Task: estimate the r2SCAN+rVV10 result for tetragonal ZnAu2SnTe4 in I-4, No. 82 (nonmagnetic calculation).
Answer: cell volume per atom 30.9 Å³/atom

Q: What does GGA-PBE give for Sr3CaS4 in Pm-3m?
A: The cell volume per atom is 26.8 Å³/atom.

Q: What does GGA-PBE give for trigonal YSiBr in P-3m1, No. 164?
A: The cell volume per atom is 27.4 Å³/atom.

Task: estimate the PET-OMAD-S (machine-learned potential) result for rutile RuO2 (at 1.5 GPa).
Answer: cell volume per atom 10.2 Å³/atom
Experimentally, RuO2 (P42/mnm) at ambient pressure has a volume of 10.46 Å³/atom (diffraction).

Task: estimate the r²SCAN result for C15 YRh2.
Answer: cell volume per atom 17.6 Å³/atom
Measurements on it find a volume of 17.49 Å³/atom (diffraction).

Task: estimate the DFT-LDA result for tetragonal NbCo2Al in P4/mmm, No. 123.
Answer: cell volume per atom 12.1 Å³/atom

Q: What does GGA-PBE give for Ir (at 4 GPa)?
A: The cell volume per atom is 14.4 Å³/atom.
When Ir (Fm-3m) at ambient pressure is measured, the volume is 14.15 Å³/atom (diffraction).

Q: What does GGA-PBE give for tetragonal YTaO4 in I41/amd, No. 141?
A: The cell volume per atom is 15.0 Å³/atom.
Experiment gives YTaO4 (P2/c) a volume of 12.21 Å³/atom (diffraction).